crystal & symmetry & theory & result & expt. \\
\hline
Co$_2$MnSn & Fm$\bar{3}$m & PBEsol & electron phonon coupling lambda (carriers by spin, minority) 0.016; transport electron phonon coupling (carriers by spin, minority) 0.016 & - \\
Zr4SiN2 & Cmcm & r2SCAN & electron phonon coupling lambda 0.53; three lowest branches share of lambda 15 %; superconducting temperature 2.4 K; superconducting temperature anisotropic 2.6 K; superconducting temperature by McMillan's formula 2.8 K; superconducting temperature by Allen and Dynes formula 2.8 K & - \\
SrPtAs & P6$_3$/mmc & PBEsol + spin-orbit coupling & electron phonon coupling lambda 0.73; three lowest branches share of lambda 22 %; superconducting temperature 3.2 K; superconducting temperature anisotropic 3.4 K; superconducting temperature by McMillan's formula 3.4 K; superconducting temperature by Allen and Dynes formula 3.5 K & superconducting temperature = 2.4 K (by magnetisation, on a polycrystal) \\
FeCuSb & P4/nmm & PBEsol & electron phonon coupling lambda (carriers by spin, minority) 0.12; transport electron phonon coupling (carriers by spin, minority) 0.15 & - \\